DFT results

Calculations on the terbium zinc germanide Tb4Zn5Ge6 [Cmc21, No. 36] with r2SCAN yield a distance to the convex hull of 97 meV/atom, a N(EF) of 0.23 per eV per atom, a bare linear specific-heat coefficient γb of 8.1 mJ/(mol K²) and a density ρ of 7.61 g/cm³.
Calculations on the lanthanum iridium zinc carbide La2IrZnC [P4/mmm, No. 123] with r2SCAN yield a distance to the convex hull of 55 meV/atom, an energy of cohesion of 5.31 eV/atom, a N(EF) of 0.59 per eV per atom, a bare linear specific-heat coefficient γb of 6.95 mJ/(mol K²), a density ρ of 8.14 g/cm³ and a spin-orbit-corrected formation energy per atom of -0.495 eV/atom.
With r2SCAN, we obtain for Pd3Ga7 with 4 of 14 Ga atoms replaced by In a volume change on formation from the elements of -6.10 %, a formation enthalpy of -0.421 eV/atom and an energy relative to the lowest-energy decomposition products of 0.012 eV/atom.
With r2SCAN, we obtain for the calcium zinc oxide CaZnO2 [Pna21, No. 33] a vibrational entropy at 50 K of 7.6 J/(mol K), a vibrational entropy at 100 K of 24.8 J/(mol K), a vibrational entropy at 200 K of 60.4 J/(mol K), a vibrational entropy at 298 K of 90.4 J/(mol K), a vibrational entropy at 600 K of 152.8 J/(mol K) and a vibrational entropy at 1000 K of 202.0 J/(mol K).
Calculations on the Mg-Ag-Ga compound MgAg2Ga2 [C2/m, No. 12] with r2SCAN yield a distance to the convex hull of 71 meV/atom, an energy of cohesion of 2.66 eV/atom, a N(EF) of 0.31 per eV per atom, a bare linear specific-heat coefficient γb of 3.60 mJ/(mol K²) and a density ρ of 7.17 g/cm³.
With r2SCAN+rVV10, we obtain for MnPSe3 [C2/m, No. 12] a vibrational entropy at 50 K of 23.0 J/(mol K), a vibrational entropy at 100 K of 65.0 J/(mol K), a vibrational entropy at 200 K of 129.0 J/(mol K), a vibrational entropy at 298 K of 173.0 J/(mol K), a vibrational entropy at 600 K of 255.5 J/(mol K) and a vibrational entropy at 1000 K of 318.5 J/(mol K).
With r2SCAN, harmonic, at constant volume, we obtain for Li7Sr3Mg3O3F13 [P4/nmm, No. 129] a r2SCAN harmonic phonon heat capacity at 298 K of 597 J/(mol K).
As measured, CdSe (P63mc) has a linear thermal expansion coefficient of 3.8 10⁻⁶/K (300 K) and a heat capacity of 11.8 cal/(mol K). As measured, CdSe (hexagonal, P63mc) has a standard entropy of 83.3 J/(mol K) (298 K). With r2SCAN, we obtain for CdSe [Fm-3m] a mean linear expansion coefficient α at 300 K of 21.84 ppm/K, a Grüneisen constant γ at 300 K of 2.633, a constant-pressure heat capacity at 300 K of 51.50 J/(mol K) and a standard entropy at 298.15 K of 90.80 J/(mol K).
Calculations on the manganese aluminum chromium sulfide MnAlCr4S8 [F-43m, No. 216] with r2SCAN yield a molar heat capacity at constant volume at 50 K of 45 J/(mol K), a molar heat capacity at constant volume at 100 K of 147 J/(mol K), a molar heat capacity at constant volume at 200 K of 267 J/(mol K), a molar heat capacity at constant volume at 298 K of 308 J/(mol K), a molar heat capacity at constant volume at 600 K of 337 J/(mol K) and a molar heat capacity at constant volume at 1000 K of 346 J/(mol K).
Calculations on the strontium lanthanum selenide Sr3La4Se8 [C2/m, No. 12] with r2SCAN+rVV10 yield a distance to the convex hull of 69 meV/atom, an energy of cohesion of 5.24 eV/atom, a N(EF) of 0.31 per eV per atom, a bare linear specific-heat coefficient γb of 11.1 mJ/(mol K²) and a density ρ of 5.22 g/cm³.
Calculations on La2Au4Ga3Si [P-4m2] with r2SCAN yield a distance to the convex hull of 20 meV/atom, an energy of cohesion of 4.20 eV/atom, a N(EF) of 0.46 per eV per atom, a bare linear specific-heat coefficient γb of 10.7 mJ/(mol K²), a density ρ of 10.52 g/cm³ and a spin-orbit-corrected formation energy per atom of -0.751 eV/atom.
Calculations on the Ca-Au-Sn compound Ca2Au2Sn [C2/c, No. 15] with r2SCAN yield a distance to the convex hull of 30 meV/atom, an energy of cohesion of 3.65 eV/atom, a N(EF) of 0.29 per eV per atom, a bare linear specific-heat coefficient γb of 3.35 mJ/(mol K²), a density ρ of 8.12 g/cm³ and a spin-orbit-corrected formation energy per atom of -0.806 eV/atom.
With PET-MAD, harmonic, at constant volume, on a structure that the potential relaxed and DFT didn't, we obtain for MgSb2SiTe6 [P-3, No. 147] a harmonic phonon heat capacity at 298 K calculated with a machine-learned potential of 239 J/(mol K).
In experiments on CaGe2O5 (P1), the volume is 11.28 Å³/atom (diffraction). In experiments on CaGe2O5 (phase not stated), the density is 4.86 g/cm³. With r2SCAN, we obtain for CaGe2O5 [Pbam] a volume V at T = 300 K of 10.97 Å³/atom, a mass density at 300 K of 5.02 g/cm³, a static bulk modulus of 162 GPa, an incompressibility at 0 K of 157 GPa, an incompressibility at 300 K of 155 GPa and a heat capacity Cp at 300 K of 145.6 J/(mol K).
With r2SCAN, we obtain for WFe5Al2 [I4/mmm] a distance to the convex hull of 148 meV/atom, an energy of cohesion of 4.84 eV/atom, a N(EF) of 0.64 per eV per atom, a bare linear specific-heat coefficient γb of 12.00 mJ/(mol K²), a density ρ of 8.48 g/cm³ and a spin-orbit-corrected formation energy per atom of -0.027 eV/atom.
With r2SCAN, we obtain for the La-Rh-Pd compound LaRh2Pd3 [Cmmm, No. 65] a distance to the convex hull of 84 meV/atom, an energy of cohesion of 4.98 eV/atom, a N(EF) of 0.85 per eV per atom, a bare linear specific-heat coefficient γb of 12.00 mJ/(mol K²) and a density ρ of 10.26 g/cm³.
Calculations on CsCl-type ScRu with PBEsol yield a mean linear expansion coefficient α at 300 K of 8.842 ppm/K, a Grüneisen constant γ at 300 K of 1.655, a constant-pressure heat capacity at 300 K of 48.56 J/(mol K) and a standard entropy at 298.15 K of 63.44 J/(mol K).
Calculations on a-Fe0.56B0.22P0.22 with r2SCAN (remark: a learned potential made the glass) yield a vibrational entropy at 300 K of 2.78 k_B per atom and a vibrational zero-point energy of 54.2 meV/atom.
With r2SCAN, we obtain for Na4Al3Si3O12I [P-43n] a molar heat capacity at constant volume at 50 K of 78 J/(mol K), a molar heat capacity at constant volume at 100 K of 182 J/(mol K), a molar heat capacity at constant volume at 200 K of 315 J/(mol K), a molar heat capacity at constant volume at 298 K of 396 J/(mol K), a molar heat capacity at constant volume at 600 K of 506 J/(mol K) and a molar heat capacity at constant volume at 1000 K of 545 J/(mol K).
Calculations on the K-Hg compound KHg6 [Pnma, No. 62] with r2SCAN yield a distance to the convex hull of 0.0 meV/atom, an energy of cohesion of 0.69 eV/atom, a N(EF) of 0.28 per eV per atom, a bare linear specific-heat coefficient γb of 4.69 mJ/(mol K²), a density ρ of 10.28 g/cm³ and a spin-orbit-corrected formation energy per atom of -0.177 eV/atom.
With r2SCAN, we obtain for the Rh-Pd-In compound Rh2PdIn3 [P-3m1, No. 164] a distance to the convex hull of 24 meV/atom, an energy of cohesion of 4.21 eV/atom, a N(EF) of 0.46 per eV per atom, a bare linear specific-heat coefficient γb of 6.42 mJ/(mol K²) and a density ρ of 10.83 g/cm³.
With r2SCAN, we obtain for the Pd-Cu-Au compound Pd2Cu9Au [P4/mmm, No. 123] a distance to the convex hull of 1 meV/atom, an energy of cohesion of 3.97 eV/atom, a N(EF) of 0.28 per eV per atom, a bare linear specific-heat coefficient γb of 8.0 mJ/(mol K²), a density ρ of 10.79 g/cm³ and a spin-orbit-corrected formation energy per atom of -0.089 eV/atom.
With r2SCAN, we obtain for Ni3Sn2 with 2 of 12 Ni atoms replaced by Au a volume change on formation from the elements of -12.37 %, a formation enthalpy of -0.2230 eV/atom and an energy relative to the lowest-energy decomposition products of 0.0241 eV/atom.
With r2SCAN, harmonic, at constant volume, we obtain for the K-Au compound K2Au3 [Immm, No. 71] a r2SCAN harmonic phonon heat capacity at 298 K of 122.5 J/(mol K).